Calculated properties

rhombohedral Bi2Sn3Se6 (space group No. 166) by r²SCAN+rVV10 shifted to the HSE06 gap → calculated onset–gap separation (E_onset − E_gap) 0.16 eV, direct-transition absorption coefficient α(589 nm) 59 per μm, η_max of an ideal 0.5 μm thick solar cell (direct transitions only) 10.8 %
GaAs, C–As complex (C_{As}–As_{Ga}) by r²SCAN → lowest energy found at a separation of 4.7 Å relative to the nearest-neighbor pair (charge state +1) -0.03 eV
rhombohedral Sn4P3 (space group No. 166) by r²SCAN → resistivity at room temperature with current parallel to a 18 μΩ·cm, c-axis resistivity at room temperature 36 μΩ·cm
triclinic Sr2WN3 (space group No. 2), T = 300 K by r²SCAN → κ_L,a 2.8 W/(m K), κ_lat (b axis) 3.4 W/(m K), c-axis lattice thermal conductivity 3.5 W/(m K)
CuGaAl (space group P4/nmm) by SOGGA → near-Fermi-level density of states (DOS, window half-width ≈ 0.2 eV) 0.283 states/eV per atom, Drude plasma energy ħω_p averaged over directions 7.906 eV, ħω_p,ab 8.037 eV, intraband plasma energy for polarisation parallel to the c axis 7.636 eV, ⟨ρλ⟩ (orientational average) 9.246 10⁻¹⁶ Ω m², ab-plane ρ × λ 8.996 10⁻¹⁶ Ω m²
orthorhombic YPd (space group No. 63) by GGA-PBEsol → mean atomic volume 21.6 Å³ per atom
monoclinic InAl2N3 (space group No. 9) by r²SCAN (remark: signs depend on the cell's orientation) → piezoelectric stress constant (e11) 0.45 C m⁻², piezoelectric stress constant (e12) -0.52 C m⁻², piezoelectric stress constant (e13) 0.01 C m⁻², piezoelectric stress constant (e15) 0.31 C m⁻², piezoelectric stress constant (e24) 0.32 C m⁻², piezoelectric stress constant (e26) -0.49 C m⁻²
orthorhombic La2CrN3 (space group No. 71) by r²SCAN → magnetic ordering temperature in the mean-field approximation 1200 K, paramagnetic Curie temperature θ_p 363 K
tetragonal TiNBr (space group No. 129) by r²SCAN+rVV10 → modulus of rigidity 24 GPa, tensile modulus 60 GPa
tetragonal InSnBi (space group No. 107) by r²SCAN+rVV10 → calculated E_g 0.00 eV
SrAg2O4 (space group I41/a), electrons by HSE06+SOC → thermoelectric power (TEP) at 600 K with doping of 1e+18 per cubic centimetre -704 μV K⁻¹, thermoelectric power (TEP) at 600 K with doping of 1e+19 per cubic centimetre -506 μV K⁻¹, thermoelectric power (TEP) at 600 K with doping of 1e+20 per cubic centimetre -309 μV K⁻¹, thermoelectric power (TEP) at 600 K with doping of 1e+21 per cubic centimetre -125 μV K⁻¹
C12H14Cl2 (space group P21/c) by r²SCAN+rVV10 shifted to the HSE06 gap → static refractive index n(0) 1.91, high-frequency relative permittivity 3.65, index of refraction at 589 nm 2.07, long-wavelength birefringence 0.588, Δn at 589 nm 0.844, Abbe value 5.6
trigonal Tl2ZrF6 (space group No. 164) by r²SCAN → lowest optical phonon frequency at Γ (imaginary shown as negative) 33.26 1/cm, average ε_∞ 2.912, polarization-averaged long-wavelength refractive index 1.706, Δn (n_e − n_o) -0.036
Y3Sc2Al3O12 garnet by r²SCAN → mean atomic volume 11.7 Å³ per atom [observed: volume 11.55 Å³/atom (diffraction)]
orthorhombic In2GeS4 (space group No. 62), In-on-Ge antisite by r²SCAN with HSE06 band edges → ZPL position for hole capture by a center of charge -1 0.97 eV, relaxation energy E_rel (hole capture, initial charge -1) 0.36 eV, mean phonon energy E_ph for capture of a hole by the -1 charge state 22 meV, lower-bound estimate of the Huang–Rhys parameter S for hole trapping in charge state -1 16.4, ΔE_b (classical, nonradiative hole capture, q = -1) 0.26 eV, PL band maximum ħω_max for radiative capture of a VBM hole in charge state -1 0.61 eV
orthorhombic FeAu3 (space group No. 59) by GGA-PBEsol → lowest optical phonon frequency at Γ (imaginary shown as negative) 50.39 1/cm
monoclinic TaW2Mo4 (space group No. 8), (010)-oriented surface, 6.3 Å thin film by GGA-PBEsol → WF 4.18 eV
monoclinic La4Pd2Au5 (space group No. 10) by r²SCAN → formation energy per atom -0.86 eV per atom
triclinic Ag2CuAsO4 (space group No. 1), interstitial H atom, in the growth regime where the defect forms most readily by r²SCAN with HSE06 band edges → formation energy in the +1 charge state with the Fermi level at the valence band maximum 0.27 eV, formation energy in the 0 charge state with the Fermi level at the valence band maximum 1.25 eV, formation energy in the -1 charge state with the Fermi level at the valence band maximum 2.96 eV
K2CeS3 (space group C2/m) by r²SCAN+rVV10 → E above hull 0.0 meV atom⁻¹, E_coh 4.42 eV per atom, density 3.15 g/cm^3
tetragonal Ag3FeO4 (space group No. 121) by r²SCAN+U → N(E_F) 0.49 per eV per atom
TiVH4 (space group P4/mmm) by r²SCAN → principal EFG component V_zz at the Ti site 0.76 ×10²¹ V/m², electric field gradient asymmetry η at the titanium nucleus 0.00, magnitude of the Ti quadrupole coupling constant 4.51 MHz, max. NQR freq. (Ti) 0.967 MHz, principal EFG component V_zz at the V site -0.58 ×10²¹ V/m², electric field gradient asymmetry η at the vanadium nucleus 0.00
trigonal Sn2Sb2Te5 (space group No. 164), hole-type charge carriers by r²SCAN+SOC (remark: The undoped crystal's own electrons and holes change the coefficient by 10 μV/K or more up to 10¹⁸ per cm³ at 300 K, up to 10¹⁹ at 600 K and up to 10²⁰ at 900 K, and the second set's often at heavier doping and lower temperature too. Those values hang on the gap, and on giving electrons and holes the same relaxation time. r2SCAN usually makes a gap too narrow. HSE06 gives these bands a gap of 0.15 eV) → thermoelectric power (TEP) at 900 K with doping of 1e+18 per cubic centimetre 132 μV K⁻¹, thermoelectric power (TEP) at 900 K with doping of 1e+19 per cubic centimetre 157 μV K⁻¹, thermoelectric power (TEP) at 900 K with doping of 1e+20 per cubic centimetre 214 μV K⁻¹
hexagonal InNbS2 (space group No. 187) by r²SCAN → orbital-resolved DOS at E_F for In 5s (eV⁻¹ per In atom) 0.054, orbital-resolved DOS at E_F for In 5p (eV⁻¹ per In atom) 0.56, orbital-resolved DOS at E_F for Nb 4d (eV⁻¹ per Nb atom) 0.56, orbital-resolved DOS at E_F for S 3p (eV⁻¹ per S atom) 0.17